Ba1 Br6 Pu1 [#148] by r²SCAN+U => energy above hull 35 meV/atom, density 4.62 g/cm³
Sr2PtIrO6 [C2/m], (110) surface, ending in Pt over O, from the bulk band edges by HSE06 => surface electron affinity 3.97 eV
Ge1 S1 Se3 Zr1 [#36] by r²SCAN+rVV10 => rms displacement along one axis at 0 K (Zr) 0.037 Å, rms displacement along one axis at 0 K (Ge) 0.042 Å, rms displacement along one axis at 0 K (Se) 0.043 Å, rms displacement along one axis at 0 K (S) 0.054 Å
indium(III) oxide [#36] by HSE06 => mean electron effective mass 0.31 electron masses [measured: In2O3 (cubic, Ia-3): electron mass = 0.3 m_e]
Ge1 Ir1 Se1 [#4], phosphorus on the selenium site (P_{Se}), under growth conditions most conducive to the defect, on the 2a site at (0.34, 0.26, 0.94) by r²SCAN with HSE06 band edges => formation energy with Fermi level at valence band top (charge 0) 1.50 eV, formation energy with Fermi level at valence band top (charge -1) 1.52 eV
Mo1 O8 Rb1 V1 Zn2 [#146] by r²SCAN => formation energy -2.14 eV per atom
F1 Mn2 O3 [#38] by r²SCAN+U => electron density of states mass 3.0 m_e, effective density of conduction states at 300 K 1.3e+20 per cm³, distance to the next conduction band of its spin 0.51 eV, hole mass 1.2 m_e, hole density of states mass 1.2 m_e, effective density of valence states at 300 K 3.4e+19 per cm³
Br2 Co1 H2 [#12] by r²SCAN+U+rVV10 => mean Bader charge (Co) 1.14 e, mean Bader charge (H) 0.00 e, mean Bader charge (Br) -0.56 e
Co2 Cu5 Ni6 Pt1 [#8] by PET-OMat-S (machine-learned potential) => volume 11.6 Å³ per atom
C10H8BrN3O2 [P21/m], +2% biaxial strain in the (001) plane, other dimensions held by r²SCAN (remark: doubtful: the k-points may have missed a band edge, or a crossing of bands) => hole mass (harmonic mean over directions) 5.312 m_e
Ag5 F1 H4 [#12] by r²SCAN+D4 => density of states within about 0.2 eV of the Fermi level 0.088 states/eV per atom
scheelite-type lutetium orthovanadate, under biaxial strain of -1% in the (110) plane by HSE06 => calculated smallest direct gap 4.117 eV [measured: unstrained LuVO4 (I41/amd): band gap = 3.76 eV (optical absorption)]
Eu1 K1 O8 S2 [#2] by r²SCAN => field gradient Vzz (K) -1.71 ×10²¹ V/m², field gradient's asymmetry (K) 0.81, quadrupole coupling size (K) 2.49 MHz, highest NQR line (K) 1.37 MHz
Au1 Ba1 S2 Se1 Y1 [#63] by r²SCAN+rVV10 => energy above hull 80 meV/atom, cohesive energy 5.00 eV/atom, density 6.26 g/cm³, formation energy with spin-orbit coupling -1.797 eV/atom
Co3 W1 [#139] by r²SCAN => sizes of spin moments (with spin-orbit coupling, W) 0.18 μB, net spin moment (with spin-orbit coupling) 2.16 μB per formula unit
Cs3 La2 Sc1 Se6 [#12] by r²SCAN+rVV10 shifted to the HSE06 gap => refractive index at long wavelengths 2.29, electronic permittivity 5.26, refractive index at 589 nm 2.46, birefringence at long wavelengths 0.092, birefringence at 589 nm 0.134, Abbe number 9.1
Fe1 Ti4 [#139] by r²SCAN (remark: With all its spins parallel, the crystal lies 2.0 meV per spin above this order in r2SCAN, which is far less than in the model. So its spins don't follow the model, and none of these values can be relied on) => Curie Weiss temperature -129 K
Ca3 Cr2 H12 [#164] by r²SCAN => electron density of states mass 6.9 m_e, effective density of conduction states at 300 K 4.6e+20 per cm³, distance to the next conduction band of its spin 0.02 eV, hole mass 17 m_e, hole density of states mass 17 m_e, effective density of valence states at 300 K 1.7e+21 per cm³
Ag1 Cu4 [#139], (110) surface plane, 5.6 Å thick film by r²SCAN => surface energy 1.45 J/m²
SrBeAsH [P3m1] by r²SCAN => field gradient Vzz (Sr) 2.08 ×10²¹ V/m², field gradient's asymmetry (Sr) 0.00, quadrupole coupling size (Sr) 15.3 MHz, highest NQR line (Sr) 2.56 MHz, field gradient Vzz (Be) -0.118 ×10²¹ V/m², field gradient's asymmetry (Be) 0.00
Fe3 Rh1 Ti4 [#123] by r²SCAN+DMFT at 600 K with a fixed double counting => magnetic ions' share of the states at the poorer edge of the gap by DMFT, taken as 0 if there is no gap or a wide band sets it 0.00 %
Br8 Hg3 K2 [#12] by r²SCAN+rVV10 => energy above hull 39 meV/atom, cohesive energy 2.19 eV/atom, density 4.87 g/cm³, formation energy with spin-orbit coupling -0.957 eV/atom
Pb5 S1 Se4 [#160], at the lattice parameters of Hg5SSe4 by PET-OMat-S (machine-learned potential) => lowest optical phonon at the zone centre (negative if imaginary) -40.83 cm⁻¹
As2 O6 Sr1 [#162] by DD-RSH-CAM => calculated band gap by DD-RSH-CAM 7.69 eV
La1 Pt2 Zn3 [#191] by WC => calculated band gap 0.00 eV
Cr1 Ga1 Mo2 [#40] by r²SCAN => elastic constant (C44) 140 GPa, elastic constant (C55) 101 GPa, elastic constant (C66) 101 GPa
N2 Zr3 [#166] by PBEsol => formation energy -1.58 eV per atom
Al2 B2 Fe3 [#65], (111) surface plane, nonmagnetic calculation by r²SCAN => surface energy 2.00 J/m²
K1 Rb1 S1 Si1 Te2 [#12] by r²SCAN+rVV10 => quadrupole coupling size (K) 1.51 MHz, highest NQR line (K) 0.851 MHz, field gradient Vzz (Si) -2.40 ×10²¹ V/m², field gradient's asymmetry (Si) 0.84, field gradient Vzz (S) -13.1 ×10²¹ V/m², field gradient's asymmetry (S) 0.45
F-43m TiCoSb(100) on R-3 Ba2BiSbO6(01-12), fit 3 by r²SCAN+rVV10 => shortest distance across 1.83 Å
I4 Sn1 Yb1 [#10] by r²SCAN+rVV10 => energy above hull 0.0 meV/atom, cohesive energy 3.06 eV/atom, density 5.53 g/cm³, formation energy with spin-orbit coupling -1.100 eV/atom
F6 Pt1 Zn1 [#148], T = 300 K by r²SCAN => median free path (heat carriers) 23 nm, median speed (heat carriers) 2.5 km/s, median lifetime (heat carriers) 9.3 ps